Calculated properties

compound	symmetry	case	theory	remark	result	experiment
Rb2CeBr2Cl4	I4/mmm	-	r2SCAN+rVV10	-	volume 32 Å³ per atom	-
BaGa4O7	C2/c	(11-1) surface	DFT-r2SCAN	perhaps lowered by a distortion	surface energy 1.1 J/m²	-
AgBi$_5$S$_8$	No. 216	-	r2SCAN shifted to the HSE06 gap+SOC	-	refractive index at long wavelengths 3.33; electronic permittivity 11.1; refractive index at 589 nm 3.87; onset of direct absorption at 1 per μm 1.64 eV; calculated onset above band gap 0.12 eV; onset of direct absorption at 10 per μm 1.81 eV	-
SiGe3O8	P-4	-	DFT-HSE06	without LO-TO splitting	highest zone-center phonon 1067 cm⁻¹	-
BaPdS$_2$	No. 63	Pd interstitial	DFT-HSE06	further charges may be stable	transition level above valence band (+2/0) 0.47 eV; transition level below conduction band (+2/0) 0.72 eV	-
Mg$_4$SnSe$_6$	No. 9	Al atom occupying a Sn lattice site, Δμ at the growth limit of lowest defect ΔH$_f$	r2SCAN+rVV10 with HSE06 band edges	-	formation energy with Fermi level at valence band top (charge +1) -0.33 eV; formation energy with Fermi level at valence band top (charge 0) 0.23 eV; formation energy with Fermi level at valence band top (charge -1) 1.23 eV	-
Hf$_3$Zr$_2$Sn	No. 65	-	DFT-r2SCAN	-	formation energy -0.2 eV per atom	-
Na$_2$ScBiSe$_2$S$_2$	No. 10	-	vdW-DF-cx	doubtful	electron effective mass 0.75 electron masses	-
Ba$_2$GeAsN	No. 11	-	r2SCAN+rVV10	-	volume 26 Å³ per atom	-
C$_8$H$_{19}$N$_2$O$_2$PS$_2$	No. 2	-	DFT-HSE06	-	calculated band gap 4.9 eV	-
V$_3$Fe$_5$	No. 65	-	DFT-r2SCAN	-	mean Bader basin volume (V) 10.5 Å³; mean Bader basin volume (Fe) 13.4 Å³	-
CuGeF$_6$	No. 2	-	DFT-HSE06	-	calculated band gap 4.5 eV	-
Nb3PN	Cmcm	-	DFT-r2SCAN	-	permittivity at 633 nm (ε1) -3.6; permittivity at 633 nm (ε2) 19	-
TaPaO5	C2/c, No. 15	-	r2SCAN+rVV10	-	magnetic moment 0.0 μB per atom	-
Ac$_2$Zr$_2$O$_7$	No. 227	temperature: 600 K	DFT-r2SCAN	-	cubic forces at classical thermal displacements percent of harmonic 19; four phonon percent of heat carrying phonons scattering 17; tunnelling percent of conductivity 39	-
chalcopyrite ZnGeP$_2$	-	-	rVV10	-	bulk modulus 73 GPa	bulk modulus 79 GPa (energy-dispersive x-ray diffraction in a diamond anvil cell)